- tetragonal GaTiY (P4/nmm, tetragonal): GGA-PBEsol ρ(300 K) 94.9 μΩ-cm
- orthorhombic AlCu (Pmmn, orthorhombic): GGA-PBEsol ρ(300 K) 6.2 μΩ-cm; vs measured: AlCu (C2/m): resistivity = 11.4 μΩ cm
- rock-salt ScAs (Fm-3m), -1.2% biaxial strain in the (001) plane: GGA-PBEsol ρ(300 K) 13.2 μΩ-cm; vs measured: unstrained ScAs (Fm-3m): resistivity = 219 μΩ cm (powder, 300 K, four-lead)
- MgRh2In (Fm-3m): r²SCAN ρ(300 K) 3.8 μΩ-cm
- trigonal GeMoSiW (P3m1, trigonal): r²SCAN ρ(300 K) 18.2 μΩ-cm
- orthorhombic MoTa (Cmmm, orthorhombic): GGA-PBEsol ρ(300 K) 5.6 μΩ-cm
- tetragonal HfN2Sc (P4/nmm, tetragonal), 2:2 superlattice: GGA-PBEsol ρ(300 K) 11.2 μΩ-cm
- tetragonal Ag2BaMg2 (I4/mmm, tetragonal): r²SCAN ρ(300 K) 14.3 μΩ-cm
- LaB6 (Pm-3m), -2.4% biaxial strain in the (001) plane: r²SCAN ρ(300 K) 5.8 μΩ-cm; vs measured: unstrained LaB6 (CaB6 type, Pm-3m): resistivity = 15 μΩ cm
- PdSe (P63/mmc): GGA-PBEsol (remark: doubtful: the k-mesh, or the interpolation on it, may be too coarse) ρ(300 K) 38.0 μΩ-cm
- NiAs-type CuSn: GGA-PBEsol ρ(300 K) 5.5 μΩ-cm
- CaCu5-type Cu5La: GGA-PBEsol ρ(300 K) 22.5 μΩ-cm
- cubic ReO3 (Pm-3m): GGA-PBEsol ρ(300 K) 4.9 μΩ-cm; vs measured: resistivity = 10 μΩ cm (300 K)
- hexagonal B2Nb, -2% [11-20] uniaxial strain: GGA-PBEsol ρ(300 K) 8.2 μΩ-cm; vs measured: unstrained B2Nb (P6/mmm): resistivity = 12 μΩ cm (293 K)
- cubic Nb3Sb (Pm-3n, cubic): r²SCAN ρ(300 K) 75.2 μΩ-cm; vs measured: resistivity = 72 μΩ cm (single crystal, 300 K, four-probe ac)
- Pd (Fm-3m): GGA-PBEsol (remark: doubtful) ρ(300 K) 8.3 μΩ-cm; vs measured: resistivity = 10.8 μΩ cm (fcc, 273 K)
- Cu3Au-type HfIr3, +2.4% biaxial (001) strain at constant perpendicular cell length: GGA-PBEsol ρ(300 K) 12.9 μΩ-cm
- SrZn5 (P6/mmm), on the lattice of LaZn5: GGA-PBEsol ρ(300 K) 13.5 μΩ-cm
- hP6-B2W: GGA-PBEsol ρ(300 K) 10.0 μΩ-cm
- C15 TaV2 (Fd-3m), +1% biaxial strain in the (001) plane: GGA-PBEsol ρ(300 K) 87.5 μΩ-cm
- LiCa2In (Fm-3m): GGA-PBEsol ρ(300 K) 59.0 μΩ-cm
- LiB (P63/mmc): r²SCAN ρ(300 K) 11.3 μΩ-cm
- tetragonal SbSeTh (P4/nmm, tetragonal): GGA-PBEsol ρ(300 K) 14.5 μΩ-cm
- L12 Al3Sc, (110) biaxial strain, ε = -4.5%: GGA-PBEsol ρ(300 K) 6.1 μΩ-cm
- fcc Ca (Fm-3m, cubic): GGA-PBEsol ρ(300 K) 9.7 μΩ-cm; vs measured: resistivity = 3.42 μΩ cm (298 K)
- fcc Ir (Fm-3m), +1.2% uniaxial strain along [001]: GGA-PBEsol ρ(300 K) 4.5 μΩ-cm; vs measured: unstrained Ir (Fm-3m): resistivity = 5.3 μΩ cm (293 K)
- AlB2-type B2Zr: r²SCAN ρ(300 K) 5.2 μΩ-cm; vs measured: resistivity = 9.2 μΩ cm (hexagonal)
- NaCl-type LuS, (001) biaxial strain, ε = -0.75%: r²SCAN ρ(300 K) 28.6 μΩ-cm
- NbMo2CN2 (P-6m2): GGA-PBEsol ρ(300 K) 14.2 μΩ-cm
- hexagonal HfN4Nb2W (P-6m2, hexagonal): GGA-PBEsol ρ(300 K) 41.3 μΩ-cm
- hexagonal Mg3N (P63/mmc, hexagonal): GGA-PBEsol ρ(300 K) 14.8 μΩ-cm
- L12 AlZr3, at a pressure of 4 GPa: r²SCAN ρ(300 K) 33.4 μΩ-cm; vs measured: AlZr3 (Pm-3m) at ambient pressure: resistivity = 93 μΩ cm (293 K)